r²SCAN predicts that orthorhombic Ca$_2$BiO$_2$(AsO$_4$) (space group Cmc2$_1$) (T = 600 K) has a median mean free path Λ of thermal energy carriers of 6.9 nm, a median group velocity of heat-carrying phonons of 2.3 km s⁻¹ and a κ-weighted median phonon relaxation time of 3.1 ps.

r2SCAN+rVV10 predicts that hexagonal GST124 (space group R$\bar{3}$m) has a temperature derivative of thermal pressure in the a direction at 300 K of 2.7 MPa/K, a ∂P$_b$/∂T at constant strain at 300 K of 2.7 MPa/K and a ∂P$_c$/∂T at constant strain at 300 K of 1.6 MPa/K.

r2SCAN+SOC gives cubic Cs$_2$MnGeCl$_6$ (space group Fm$\bar{3}$m) a magnetic anisotropy energy density of -0.015 MJ/m³ and an anisotropy energy E$_{ani}$ of -0.025 meV per magnetic atom.

HSE06 predicts that ZnGaGeN3 (space group C2221) has an aa component of the lattice thermal conductivity tensor at 300 K (phonon Boltzmann equation, DFT-HSE06) of 70.18 W m-1 K-1, a lattice thermal conductivity κ$_b$ at 300 K from HSE06 BTE calculations of 74.07 W m-1 K-1, a c-axis lattice thermal conductivity at 300 K from the Boltzmann transport equation with HSE06 of 81.29 W m-1 K-1, a κ-weighted median phonon MFP (HSE06, BTE, 300 K) of 368.0 nm, an average lattice thermal conductivity without isotope scattering at 300 K from the Boltzmann transport equation using HSE06 of 82.93 W m-1 K-1 and a four-phonon scattering rate normalized to the total rate for heat-carrying phonons at 300 K (BTE at the HSE06 level) of 3.0 %.

r2SCAN+SOC gives trigonal Mg-Pd-Zn compound Mg$_6$Pd$_2$Zn (space group P$\bar{3}$m1) a heat of formation of -0.35 eV per atom.

Measurements on unstrained Hf3N4 (I-43d) find a band gap of 1.8 eV (at an unstated temperature, by x-ray absorption and emission). GLLB-SC gives c-hafnium(IV) nitride (+2.4% uniaxial deformation along [111], cell otherwise fixed) a calculated E$_g$ of 2.31 eV.

r2SCAN0 gives trigonal ordered CdS$_{0.25}$Te$_{0.75}$ (space group P3m1) a calculated lowest direct band-gap energy E$_{dir}$ of 2.000 eV.

r2SCAN+rVV10 predicts that orthorhombic BaSrMgSbP (space group Cmc2$_1$) (T = 300 K) has a median group velocity v$_g$ of the heat carriers in the direction of maximum thermal conductivity of 1.7 km s⁻¹ and a median lifetime of the phonons responsible for heat conduction along the easiest heat-flow direction of 13 ps.

PBEsol predicts that monoclinic Rb$_4$HClBr$_2$ (space group P2/m) (-3% uniaxial deformation along [001], cell otherwise fixed) has an elastic strain energy of 2.471 meV atom⁻¹ and a tension-positive uniaxial stress of -0.760 GPa.

r²SCAN gives orthorhombic Zr$_3$SiC (space group Cmcm) a L* value of 72, a CIELAB red-green coordinate a* of -1, a yellowness (b*) of 1 and a CIELAB chroma of 2.

r²SCAN gives tetragonal Ba-Zn-Al compound BaZn$_2$Al$_6$ (space group P4/mmm) an absorption cross section per unit volume of a small sphere in water from 400 to 700 nm of 6.4 μm²/μm³ and an absorption cross section per unit volume of a small sphere in water from 700 to 1350 nm of 2.1 μm²/μm³.

r2SCAN+rVV10 and r2SCAN predicts that orthorhombic BaCaMgSbP (space group Cmc2$_1$) (remark: signs depend on the cell's orientation) has a piezoelectric modulus e$_{15}$ of 0.01 C m⁻², a piezoelectric modulus e$_{24}$ of 0.39 C m⁻², a piezoelectric modulus e$_{31}$ of -0.18 C m⁻², a piezoelectric modulus e$_{32}$ of 0.93 C m⁻² and a piezoelectric modulus e$_{33}$ of -0.28 C m⁻².

r2SCAN+rVV10 predicts that a CoSi$_2$(110)/CaGeN$_2$(110) stack (remark: this method failed a lab check: work of separation) has an interfacial work of separation of 2.21 J/m².

r²SCAN predicts that tetragonal ruthenium silver oxide RuAgO$_4$ (space group I4$_1$/a) has a DOS within ~0.4 eV of E$_F$ of 0.504 states/eV per atom.

r²SCAN gives MgAg2Zn (space group Fm-3m) (remark: metallic, and in good metals electrons carry most of the heat) a Wiedemann–Franz electronic thermal conductivity at 300 K of 150 W m-1 K-1, a K/μ of 3.18, a longitudinal speed of sound of 4.04 km s⁻¹, a sound velocity v$_T$ (shear mode) of 1.90 km s⁻¹, an average sound velocity of 2.14 km s⁻¹, a θ$_D$ of 250 K and a minimal lattice thermal conductivity (k$_{min}$) of 0.67 W m-1 K-1.

r2SCAN+rVV10 gives monoclinic Y$_6$GeAs$_2$Te$_3$ (space group C2/m) a total DOS at the Fermi energy calculated with SOC of 0.32 per eV per atom.